DFT results

Within HSE06 with spin–orbit coupling, AgMgGaSe3 [Cm] is found to have an intrinsic carrier density at 900 K of 1.3e+16 cm^-3.

Within HSE06, the S vacancy (V_S) in ordered Hg0.5Cd0.5S [Pna21] (Wyckoff position 4a (0.08, 0.62, 0.63)) (remark: further charges may be stable) is found to have a transition level ε(0/2+) measured from the VBM of 0.98 eV and a transition level ε(0/2+) measured down from the CBM of 0.35 eV.

HfNi5 intermetallic [Cmmm] was studied in HSE06, where its wavenumber of the lowest-lying optical phonon at the Brillouin zone centre (negative if imaginary) equals 123.7 1/cm.

Within HSE06, of the electrons alone, at long wavelengths, the lithium protactinium oxide LiPa3O8 [Pm-3m] is found to have a birefringence of 0.000 and a RI of 2.202.

Within DD-RSH-CAM, substitutional Br on the S site (Br_S) in bismuth indium sulfide Bi3In4S10 [P-1] (atomic position 2i: 0.37, 0.52, 0.9) is found to have a transition level ε(-/+) measured from the VBM of 1.35 eV and a transition level ε(-/+) measured down from the CBM of 0.28 eV.

Within r²SCAN+rVV10, ordered SnTe0.25Se0.75 [Pm] is found to have a principal EFG component V_zz at the Te site of -3.75 ×10²¹ V/m² and a (V_xx − V_yy)/V_zz at the Te site of 0.74.

Within r²SCAN, ErIrGa intermetallic [Pnma] is found to have an ε_2^inter(0.5 eV) of 59, an ε_2^inter(0.75 eV) of 49, an ε_2^inter(1 eV) of 42, an ε_2^inter(1.25 eV) of 33, an ε_2^inter(1.5 eV) of 22 and an ε_2^inter(2 eV) of 17.

Within r²SCAN+rVV10, Br8FPa2 [Immm] is found to have a mean Pa Bader volume of 19.6 Å3, a mean Br Bader volume of 40.0 Å3 and a mean F Bader volume of 15.1 Å3.

Within r²SCAN, VNiRuRh intermetallic [Pmmm] is found to have a product of resistivity and electron mean free path along the least favourable axis of 12.0 ×10⁻¹⁶ Ω m².

The (110) facet of thallium bismuth selenide Tl5BiSe4 [C2/m] (8.3 Å slab) was studied in TASK, where its VBM depth below vacuum equals 4.82 eV.

Within HISS, In4O9PZn4 [Cm] (widely separated impurity pair) (remark: doubtful: the moment doesn't fit the electron count, so bands are partly filled on this k-mesh) is found to have a calculated width of the largest electronic gap close to E_F of 0.484 eV, a calculated highest occupied to lowest unoccupied eigenvalue gap of 0.000 eV, a M_tot per cell of 1.5 Bohr magnetons and a highest spin magnetic moment among all atomic sites of 0.528 Bohr magnetons.

Within r²SCAN, the manganese titanium sulfide Mn2TiS4 [Imma] (at 300 kelvin) (remark: metallic, and in good metals electrons carry most of the heat; the lattice part leaves out scattering by electrons, so may be too high) is found to have an intragranular κ_lat along the a axis (grain size 100 nm) of 2.2 W/(m K), an intragrain lattice thermal conductivity along b for a grain size of 100 nm of 1.8 W/(m K) and a lattice contribution to the thermal conductivity along c within one grain of size 100 nm of 1.8 W/(m K).

Within HSE06 with spin–orbit coupling, valence-band holes in niobium(IV) oxide [P21/c] is found to have an absolute Seebeck coefficient S(T = 900 K) at doping level N = 1e+18 cm⁻³ of 386 μV K⁻¹, an absolute Seebeck coefficient S(T = 900 K) at doping level N = 1e+19 cm⁻³ of 596 μV K⁻¹, an absolute Seebeck coefficient S(T = 900 K) at doping level N = 1e+20 cm⁻³ of 405 μV K⁻¹ and an absolute Seebeck coefficient S(T = 900 K) at doping level N = 1e+21 cm⁻³ of 216 μV K⁻¹.

Within mTASK, Zr2N2S [P-3m1] (-0.8% uniaxial strain along [0001]) is found to have a calculated band-gap energy of 1.40 eV. As measured, Zr2N2S (P63/mmc) has an optical gap of 2.9 eV (film, nanostructure, 99 nm, ellipsometry).

Substitutional N on the Te site (N_Te) in lanthanum magnesium zinc telluride La2MgZnTe5 [Cmc21] (4a site (0, 0.29, 0.02), most favorable growth conditions for the defect) was studied in r²SCAN+rVV10 with HSE06 band edges (remark: further charges may be stable), where its defect formation energy ΔH_D,q (q = +1, E_F = E_V) equals 2.45 eV and its defect formation energy ΔH_D,q (q = -1, E_F = E_V) equals 2.59 eV.

As2BaNb2O11 [R-3m] was studied in r²SCAN, where its As 4p PDOS per atom integrated over occupied states equals 1.2, its mean energy of the filled arsenic 4p states measured from the valence band edge equals -4.57 eV, its O 2p PDOS per atom integrated over occupied states equals 4.9 and its mean energy of the filled oxygen 2p states measured from the valence band edge equals -2.29 eV.

Within r²SCAN+rVV10, P6422 TaSi2(0001) on Pnnm FeP2(010) (remark: this method failed a lab check: work of separation) is found to have an ideal work of separation of 2.73 J m-2.

Within r²SCAN+SOC, AsBr2Cd4Sb [I-4] (remark: doubtful: it includes the strain energy of another functional's geometry) is found to have a formation energy per atom of -0.49 eV/atom.

Zr4CrZn3 intermetallic [P4/mmm] was studied in r²SCAN, where its net spin moment equals 0.19 Bohr magnetons per atom.

Within r²SCAN, O12S3SnZn [R3c] is found to have a Zn 3d PDOS per atom integrated over occupied states of 10, a mean energy of the filled zinc 3d states measured from the valence band edge of -3.29 eV, a Sn 5s PDOS per atom integrated over occupied states of 0.6, a mean energy of the filled tin 5s states measured from the valence band edge of -9.33 eV, a Sn 5p PDOS per atom integrated over occupied states of 1.0 and a mean energy of the filled tin 5p states measured from the valence band edge of -7.01 eV.

Pd2NiIn4 intermetallic [R-3m] was studied in rMS-RPBEl, where its DOS near E_F (about ±0.2 eV) equals 0.504 states/eV per atom.

Th4CmO10 [I4/mmm] was studied in r²SCAN shifted to the HSE06 gap, where its calculated onset energy in excess of the band gap E_g equals 0.47 eV, its lowest photon energy with direct absorption coefficient α_dir ≥ 10 μm⁻¹ equals 2.70 eV, its α_direct at λ = 589 nm equals 3.1 per μm and its maximum theoretical PV efficiency for a 0.5-micrometer-thick absorber (direct absorption only) equals 20.1 %.

The 193Ir Mössbauer effect in Zr3Ir5 intermetallic [Cmmm] was studied in r²SCAN, where its mean isomer shift δ with respect to metallic iridium equals 0.67 mm/s.

Within r²SCAN+U shifted to the HSE06 gap, the tantalum vanadium oxide TaVO4 [C2/m] is found to have a long-wavelength index of refraction of 2.04, a clamped-ion dielectric permittivity ε(∞) of 4.18, a refractive index at 589 nm of 2.10, a long-wavelength refractive-index anisotropy of 0.116, a double refraction for 589 nm light of 0.135 and a ν_d of 23.